First-principles data

r²SCAN+rVV10 predicts that CsCdIBr2 (space group P21/m) has an energy above hull of 53 meV/atom, a cohesive energy of 2.64 eV/atom, a density of 4.58 g/cm³ and a formation energy with spin-orbit coupling of -1.326 eV/atom.

r²SCAN+rVV10 shifted to the HSE06 gap gives Co(C2H8N2)(C2O4) (space group P-1) a refractive index at long wavelengths of 1.64, an electronic permittivity of 2.70, a refractive index at 589 nm of 1.67, a birefringence at long wavelengths of 0.221, a birefringence at 589 nm of 0.243 and a Abbe number of 41.

r²SCAN+rVV10 gives C3H9ClN2O2 (space group P21) an energy above hull of 132 meV/atom, a cohesive energy of 4.12 eV/atom and a density of 1.52 g/cm³.

r²SCAN+rVV10 predicts that the Mg3Al2Se6(0001) surface (space group R-3m) has a surface ionization energy of 5.16 eV.

DFT (r2SCAN) predicts that Heusler Co2TiAl has an interband ε2 (0.5 eV) of 8.7, an interband ε2 (0.75 eV) of 12, an interband ε2 (1 eV) of 8.4, an interband ε2 (1.25 eV) of 8.8, an interband ε2 (1.5 eV) of 13 and an interband ε2 (2 eV) of 20.

DFT (r2SCAN) predicts that Sr3Pt3Zn2 (space group Cmcm) has a magnetic moment of 0.00 μB per atom.

B1WC gives InTlF6 (space group P-3) a calculated band gap of 3.86 eV.

r²SCAN+D4 gives BSe (space group R-3m) a barrier to sliding of 1.52 meV/Å² and a barrier to sliding, at the harder gap if there are two of 1.52 meV/Å².

DFT (r2SCAN) predicts that monoclinic Sr2ScSbO6 has a band gap's slope at 300 K (by thermal expansion) of -0.29 meV/K, a band gap's zero point shift (by thermal expansion) of -70 meV and a band gap's shift at 300 K (by thermal expansion) of -126 meV.

rVV10 predicts that a sheet of Ga2TeSe (space group C2/m) (3 layers) has a cleavage energy of 0.32 J/m².

DFT (PBEsol) gives bütschliite K2Ca(CO3)2 a bulk modulus of 49 GPa. Measurements on it find a bulk modulus of 46.9 GPa (single crystal, 295 K, single-crystal and powder synchrotron XRD in a diamond anvil cell).

DFT (PBEsol) gives Lu2Ni2GaGe3 (space group Amm2) a magnetic moment of 0.00 μB per atom.

DFT (r2SCAN) predicts that Y4Ni2AlGe4 (space group C2/m) has an elastic constant (C11) of 177 GPa, an elastic constant (C12) of 75.4 GPa, an elastic constant (C13) of 36.1 GPa, an elastic constant (C22) of 183 GPa, an elastic constant (C23) of 58.8 GPa and an elastic constant (C33) of 185 GPa.

SOGGA predicts that CaAuCd3 (space group I4mm) has a formation energy of -0.30 eV per atom.

r²SCAN shifted to the HSE06 gap predicts that KTl2In3F12 (space group R-3m) has a refractive index at 589 nm (across c) of 1.58 and a refractive index at 589 nm (along c) of 1.62.

DFT (r2SCAN) predicts that Y3Co2Si4 (space group C2/m) has a mean Bader basin volume (Y) of 15.2 Å³, a mean Bader basin volume (Co) of 15.2 Å³ and a mean Bader basin volume (Si) of 20.8 Å³.

DFT (r2SCAN) predicts that Ca2HfZrSbP3 (space group Pm) (at 1 GPa) has a lowest optical phonon at the zone centre (negative if imaginary) of 82.79 cm⁻¹.

DFT (r2SCAN) predicts that RbS2IO8 (space group C2/m) has a gap slope with pressure of -10.6 meV/GPa, a calculated gap slope with log volume of 0.11 eV, a calculated least direct gap slope with log volume of 0.33 eV and a hydrostatic bulk modulus of 9.9 GPa.

DFT (r2SCAN) gives Mg5ZnIn4 (space group P4/mmm) a volume of 21.6 Å³ per atom.

dielectric-dependent hybrid r²SCAN gives indium arsenide (space group F-43m) a calculated band gap with spin-orbit coupling of 0.31 eV. Experiment gives it a band gap of 0.36 eV.

DFT (r2SCAN) predicts that Ta2Ir2InSb (space group I-42d) has an energy above hull of 0.0 meV/atom, a cohesive energy of 6.41 eV/atom, a density of 13.74 g/cm³ and a formation energy with spin-orbit coupling of -0.565 eV/atom.

hybrid DFT (HSE06) gives chalcopyrite CuBSe2 a calculated least direct gap of 2.38 eV, a calculated band gap with spin-orbit coupling of 2.34 eV, a density of 5.68 g/cm³ and an energy above competing phases of -8 meV/atom.

r²SCAN+rVV10 gives Cs3Pb2I2Cl5 (space group I4/mmm) an electron mass (in the ab plane) of 0.29 m_e and an electron mass (along c) of 3.7 m_e.

TASK gives NaCuCdS2 (space group P3m1) (remark: doubtful) a hole mass (harmonic mean over directions) of 0.475 m_e.